Simulation summary

formula, symmetry, measured, functional, bulk modulus [GPa]
zinc-blende GaSb, F-43m, bulk modulus = 57 GPa, DFT (PBEsol), 50
B2 MgTl, Pm-3m, -, DFT-LDA, 44
CTiW, P3m1, -, r2SCAN meta-GGA, 257
L12 Al3Hf, -, -, DFT (PBEsol), 111